ZrAs2O7 (space group C2/c) was studied in r2SCAN shifted to the HSE06 gap, where its refractive index at 589 nm (at 7° from a) equals 1.77, its refractive index at 589 nm (along b) equals 1.78 and its refractive index at 589 nm (nearly perpendicular to the ab plane) equals 1.81.
Within rVV10, CsCl-type LaAg (space group Pm-3m) is found to have a bulk modulus of 54 GPa. When LaAg (Pm-3m) is measured, the bulk modulus is 48.9 GPa (270 K, from measured elastic constants).
Within r2SCAN, the interface between TiSi(001) and Si(111) (remark: an idealized interface; this method failed its lab check) is found to have an electron barrier of 0.24 eV and a hole barrier of 0.53 eV.
Within r2SCAN with HSE06 band edges, cobalt replacing zinc (Co_Zn) in ZnPtF6 (space group R-3) (remark: further charges may be stable) is found to have a zero phonon line (electron capture at charge +1) of 3.07 eV, a relaxation energy (electron capture at charge +1) of 0.39 eV, a mean phonon energy (electron capture at charge +1) of 63 meV, a lower bound on the Huang Rhys factor (electron capture at charge +1) of 6.1, a classical barrier to nonradiative capture (electron capture at charge +1) of 4.62 eV and an emission peak if radiative (electron capture at charge +1) of 2.68 eV.